{"formula": "Hf2ZrIn4", "sg": "P4/mbm", "xc": "r2SCAN meta-GGA", "volume [Å³/atom]": 23}
{"formula": "cubic perovskite SrFeO3", "sg": "Pm-3m", "observed": "saturation moment per atom 0.7 μB (in a saturating field, 4 K, pulsed-field magnetization along [111])", "xc": "r2SCAN meta-GGA", "magnetic moment [μB/atom]": 0.8}
{"formula": "amorphous Hf0.9Lu0.1O1.95 gate dielectric on ML MoTe2", "xc": "r2SCAN with hybrid band edges", "remark": "a learned potential made the glass; this method failed its lab check", "electron barrier [eV]": 1.745, "hole barrier [eV]": 3.071}
{"formula": "TiTaFe6", "sg": "R-3m", "xc": "r2SCAN meta-GGA", "formation energy [eV/atom]": 0.0}
{"formula": "NaZnAs", "sg": "P4/nmm", "xc": "r2SCAN meta-GGA", "rms displacement at 298 K (Na, c) [Å]": 0.131, "rms displacement at 298 K (Na, perpendicular to c) [Å]": 0.142, "rms displacement at 298 K (Zn, c) [Å]": 0.117, "rms displacement at 298 K (Zn, perpendicular to c) [Å]": 0.110, "rms displacement at 298 K (As, c) [Å]": 0.099, "rms displacement at 298 K (As, perpendicular to c) [Å]": 0.099}
{"formula": "Ni(BF4)F", "sg": "C2/c", "case": "(110) surface, ending in F over B, F and F", "xc": "r2SCAN+U", "outer atoms move out from slab middle (F) [Å]": -0.09}
{"formula": "chalcopyrite AgInS2", "sg": "I-42d", "case": "point defect Mo_Ag", "xc": "r2SCAN, against HSE06's band edges", "defect's deepest level, from the nearer band edge [eV]": 0.43, "peak of the defect's emission [eV]": 0.84, "defect's classical barrier to capture [eV]": 0.49}
{"formula": "La3Cu2O6", "sg": "I4/mmm", "xc": "r2SCAN meta-GGA", "least plasma energy over polarisations [eV]": 0.01, "ratio of the second-greatest to the greatest of the three principal plasma energies": 1, "share of sunlight that a flat surface absorbs [%]": 71, "transmittance of daylight through a film 10 nm thick [%]": 89, "plasmonic quality −ε1/ε2 at 633 nm": 0.00, "reflectance at 633 nm [%]": 10}
{"formula": "CdGeAsP", "sg": "I212121", "xc": "r2SCAN+rVV10", "volume [Å³/atom]": 24}
{"formula": "tetragonal zircon BiVO4", "case": "free carriers (electrons)", "xc": "r2SCAN + SOC", "Seebeck coefficient at 300 K (doping 1e+18 per cm³) [μV/K]": -684, "Seebeck coefficient at 300 K (doping 1e+19 per cm³) [μV/K]": -486, "Seebeck coefficient at 300 K (doping 1e+20 per cm³) [μV/K]": -290, "Seebeck coefficient at 300 K (doping 1e+21 per cm³) [μV/K]": -109}
{"formula": "zircon-type EuCrO4", "xc": "r2SCAN meta-GGA", "magnetisation [T]": 0.95, "spin polarisation at Fermi level [%]": 100}
{"formula": "La5Ni2Ag", "sg": "I4/mcm", "xc": "r2SCAN meta-GGA", "states at the Fermi level [per eV per atom]": 0.93}
{"formula": "BeZnSeTe", "sg": "Pmm2", "case": "+2.4% uniaxial strain along [001]", "xc": "DFT (PBEsol)", "remark": "without LO-TO splitting", "highest zone-center phonon [cm-1]": 488}
{"formula": "EuNi5In", "sg": "R-3m", "xc": "r2SCAN meta-GGA", "elastic constant (C11) [GPa]": 199, "elastic constant (C12) [GPa]": 108, "elastic constant (C13) [GPa]": 75.6, "elastic constant (C33) [GPa]": 232, "elastic constant (C44) [GPa]": 51.0, "elastic constant (C14) [GPa]": -3.0}
{"formula": "PbBiPuO6", "sg": "P-31c", "xc": "r2SCAN meta-GGA", "formation energy [eV/atom]": -1.8}
{"formula": "SrCu2Ge", "sg": "P63/mmc", "xc": "r2SCAN meta-GGA", "bulk modulus [GPa]": 64}
{"formula": "PtPb2", "sg": "Fm-3m", "case": "same cell size and shape as PtIn2", "xc": "SOGGA", "lowest optical phonon at the zone centre (negative if imaginary) [cm⁻¹]": 132.9}
{"formula": "Cs2PtTeO6", "sg": "P-3m1", "xc": "r2SCAN meta-GGA", "formation energy [eV/atom]": -1.3}
{"formula": "LaY2MgO", "sg": "P4/mmm", "xc": "r2SCAN meta-GGA", "permittivity at 633 nm (ε1)": 0.36, "permittivity at 633 nm (ε2)": 21}
{"formula": "Ge in place of Al or Ga at the interface of Al0.5Ga0.5As on GaAs(001)", "case": "0.78×10¹⁴ per cm²", "xc": "r2SCAN meta-GGA", "segregation energy (from the interior of GaAs) [eV]": -0.02, "segregation energy (from the interior of Al0.5Ga0.5As) [eV]": 0.02}
{"formula": "HoNiSn", "sg": "P-62m", "xc": "r2SCAN meta-GGA", "bulk modulus [GPa]": 105}
{"formula": "NiSn(BO3)2", "sg": "R-3", "xc": "r2SCAN+U", "bulk over shear modulus": 1.91, "longitudinal sound speed [km/s]": 7.61, "transverse sound speed [km/s]": 4.22, "mean sound speed [km/s]": 4.70, "Debye temperature [K]": 662, "minimum lattice thermal conductivity [W/(m K)]": 2.0}
{"formula": "WCr7", "sg": "R-3m", "case": "point defect H_i×, supercell size: 32 atoms, chemical potential limit: Cr-rich", "xc": "r2SCAN+rVV10", "remark": "doubtful: it includes the strain energy of another functional's geometry", "formation energy [eV]": -4.0}
{"formula": "FrZnBr3", "sg": "C2/m", "xc": "HSE06 hybrid DFT", "theoretical least direct gap [eV]": 4.84, "theoretical band gap with spin-orbit coupling [eV]": 4.69, "theoretical least direct gap with spin-orbit coupling [eV]": 4.69}
{"formula": "Bi2ZnSe4", "sg": "C2/m", "xc": "r2SCAN+rVV10", "distance to the next valence band [eV]": 0.01}
{"formula": "CuIn4", "sg": "P4/mmm", "xc": "r2SCAN meta-GGA", "reflectance (450 nm) [%]": 85, "reflectance (550 nm) [%]": 84, "reflectance (633 nm) [%]": 83, "reflectance (650 nm) [%]": 82}
{"formula": "LiTiF4", "sg": "Cmmm", "xc": "r2SCAN+U", "mean spins with what they induce (Ti) [μB]": 1}
{"formula": "Ca2IrZn3Ga4", "sg": "P-4m2", "xc": "r2SCAN meta-GGA", "mean Bader basin volume (Ca) [Å³]": 14.1, "mean Bader basin volume (Ir) [Å³]": 25.6, "mean Bader basin volume (Zn) [Å³]": 18.0, "mean Bader basin volume (Ga) [Å³]": 19.3}
{"formula": "Ti2Co3Sn", "sg": "P-3m1", "xc": "r2SCAN meta-GGA", "net spin moment (with spin-orbit coupling) [μB per formula unit]": 3.00}
{"formula": "amorphous Hf0.7Al0.3O1.85 gate dielectric on 4H-SiC", "xc": "r2SCAN with hybrid band edges", "remark": "a learned potential made the glass; this method failed a lab check: barrier for electrons", "electron barrier [eV]": 1.073}
{"formula": "CaCu8Zn3", "sg": "P3m1", "xc": "r2SCAN meta-GGA", "resistivity times mean free path along worst axis [×10⁻¹⁶ Ω m²]": 14.1}
{"formula": "WMoS4", "sg": "Cmm2", "case": "point defect V_Mo×, μ_Mo at the Mo-rich limit", "xc": "r2SCAN+rVV10", "change of net moment [μB]": 0.0}